{"formula": "sphalerite-type CdTe", "case": "Ag dopant on a Cd site next to a Cd vacancy defect", "xc": "HSE", "remark": "Ag_Cd–v_Cd can rearrange into a lower defect", "trap level Et − Ev (0/-1) [eV]": 0.18, "trap depth Ec − Et (0/-1) [eV]": 1.33, "trap level Et − Ev (-1/-2) [eV]": 0.99, "trap depth Ec − Et (-1/-2) [eV]": 0.53}
{"formula": "monoclinic La2Cu7In3", "sg": "P2/m", "xc": "r²SCAN", "real dielectric function ε1(633 nm)": -5.4, "imaginary part of the dielectric constant at a wavelength of 633 nm": 14}
{"formula": "tetragonal MnAu5Zn", "sg": "P4/mmm", "xc": "r²SCAN", "Mn spin moment magnitude (with SOC) [Bohr magnetons]": 4.39}
{"formula": "rhombohedral Cd4Zn3S5Te2", "sg": "R3m", "case": "neutral Cu interstitial, supercell of 42 atoms", "xc": "HSE", "calculated highest occupied to lowest unoccupied eigenvalue gap [eV]": 0.000}
{"formula": "orthorhombic Fe3SnSi", "sg": "Pmm2", "xc": "r²SCAN", "crystal density [g/cm³]": 6.56, "formation energy ΔEcp relative to the most competing phases [meV atom⁻¹]": 44, "atomisation energy per atom [eV/atom]": 4.51, "total DOS at the Fermi energy [per eV per atom]": 0.39}
{"formula": "orthorhombic CaCu2O4", "sg": "Pmna", "case": "calculated at 600 K", "xc": "r²SCAN", "third-order force as a percentage of the second-order force for classical thermal displacements": 23, "% of heat-carrying phonon scattering from 4ph processes": 9, "wave-like tunneling share of κL in percent": 9}
{"formula": "monoclinic FeIrAs6", "sg": "C2/m", "xc": "r²SCAN", "number of electrons in occupied 3d states per Fe atom": 6.9, "centre of gravity of the occupied Fe 3d states with respect to the Fermi energy [eV]": -1.95, "number of electrons in occupied 5d states per Ir atom": 7.9, "centre of gravity of the occupied Ir 5d states with respect to the Fermi energy [eV]": -3.23, "number of electrons in occupied 4s states per As atom": 1.7, "centre of gravity of the occupied As 4s states with respect to the Fermi energy [eV]": -11.10}
{"formula": "SrGa", "sg": "P-1", "xc": "r²SCAN", "N_4d(EF) of Sr in states/(eV·Sr atom)": 0.49, "N_4s(EF) of Ga in states/(eV·Ga atom)": 0.017, "N_4p(EF) of Ga in states/(eV·Ga atom)": 0.53}
{"formula": "triclinic HgWCl4", "sg": "P-1", "xc": "r2SCAN+U+rVV10", "electron DOS mass mde [mₑ]": 4.2, "300 K effective density of conduction-band states NC [per cm³]": 2.1e+20, "energy separation to the next conduction band of the same spin [eV]": 0.04, "mh* [mₑ]": 3.6, "density of states effective mass of holes [mₑ]": 5.4, "effective DOS Nv (T = 300 K) [per cm³]": 3.1e+20}
{"formula": "rhombohedral NpB2C", "sg": "R-3m", "xc": "r²SCAN", "plasma frequency [eV]": 1.63, "rms band velocity at the Fermi level [×10⁵ m/s]": 1.90, "interconnect figure of merit ρλ [×10⁻¹⁶ Ω m²]": 38.6, "lowest Drude plasma frequency [eV]": 1.14, "maximum plasma frequency [eV]": 1.83, "ρ × λ (best axis) [×10⁻¹⁶ Ω m²]": 32.2}
{"formula": "tetragonal Ni3Pt", "sg": "I4/mmm", "xc": "r²SCAN", "avg. Bader charge (Ni) [e]": 0.23, "avg. Bader charge (Pt) [e]": -0.69}
{"formula": "Cu6Zn3Ga", "sg": "P21/m", "xc": "r²SCAN", "bulk modulus B [GPa]": 139}
{"formula": "monoclinic C10H18N8S2", "sg": "C2/c", "xc": "r2SCAN+rVV10", "E_above_hull [meV atom⁻¹]": 247, "atomisation energy per atom [eV/atom]": 4.31, "crystal density [g/cm³]": 1.47}
{"formula": "monoclinic Na5Hf2F13", "sg": "C2/m", "case": "Na vacancy defect, crystallographic site 4i, (x, y, z) = (0.16, 0, 0.43)", "xc": "r2SCAN with HSE06 band edges", "remark": "further charges may be stable", "no-phonon line energy for electron trapping by the defect in charge state 0 [eV]": 6.25, "structural relaxation energy after a defect of charge 0 captures an electron [eV]": 3.02, "mean phonon energy Eph for capture of an electron by the 0 charge state [meV]": 49, "lower bound on the HR factor for electron capture at charge 0": 61.1, "classical barrier for nonradiative electron capture in the 0 charge state [eV]": 0.86, "vertical emission energy for radiative electron capture by the 0 state [eV]": 3.23}
{"formula": "tetragonal Ni12GaGe3", "sg": "P4/mmm", "xc": "r²SCAN", "D(EF) [per eV per atom]": 0.55}
{"formula": "tetragonal GaAs", "sg": "P42/mnm", "case": "negative charge carriers (e⁻)", "xc": "HSE06+SOC", "largest ratio of power factor to scattering time at 300 K [×10¹⁰ W/(m K² s)]": 10, "largest ratio of power factor to scattering time at 600 K [×10¹⁰ W/(m K² s)]": 36, "largest ratio of power factor to scattering time at 900 K [×10¹⁰ W/(m K² s)]": 72}
{"formula": "monoclinic SrLa5N6", "sg": "C2/m", "xc": "r²SCAN", "real dielectric function ε1(633 nm)": 5.1, "imaginary part of the dielectric constant at a wavelength of 633 nm": 3.7}
{"formula": "tetragonal KCaSb", "sg": "P4/nmm", "xc": "PET-OMat-S (machine-learned potential)", "formation energy from the elements [eV/atom]": -0.80}
{"formula": "tetragonal TiTaNiPd", "sg": "P4mm", "xc": "r²SCAN", "spectral reflectance R(λ) at 450 nm [%]": 53, "spectral reflectance R(λ) at 550 nm [%]": 60, "spectral reflectance R(λ) at 633 nm [%]": 60, "spectral reflectance R(λ) at 650 nm [%]": 60}
{"formula": "Ca2HfO4", "sg": "Pbam", "xc": "a hybrid's calculation of manganese's light (HSE06 ΔSCF on r2SCAN+U's structure, scaled to measurement)", "Eem(Mn²⁺) [eV]": 1.59}
{"formula": "1T-TaTe2", "sg": "P-3m1", "xc": "LDA", "C13 [GPa]": 29.69, "C33 [GPa]": 67.80, "C44 [GPa]": 28.74, "νH": 0.239}
{"formula": "wilkmanite (Ni3Se4)", "sg": "C2/m", "xc": "r²SCAN", "number of electrons in occupied 3d states per Ni atom": 8.6, "centre of gravity of the occupied Ni 3d states with respect to the Fermi energy [eV]": -2.53, "number of electrons in occupied 4p states per Se atom": 4.5, "centre of gravity of the occupied Se 4p states with respect to the Fermi energy [eV]": -3.95}
{"formula": "orthorhombic La2ScHfPt2", "sg": "Ibam", "xc": "r²SCAN", "bulk modulus B [GPa]": 86}
{"formula": "tetragonal Rb2NaBiSe4", "sg": "I-42m", "xc": "r2SCAN+rVV10", "bulk modulus B [GPa]": 19}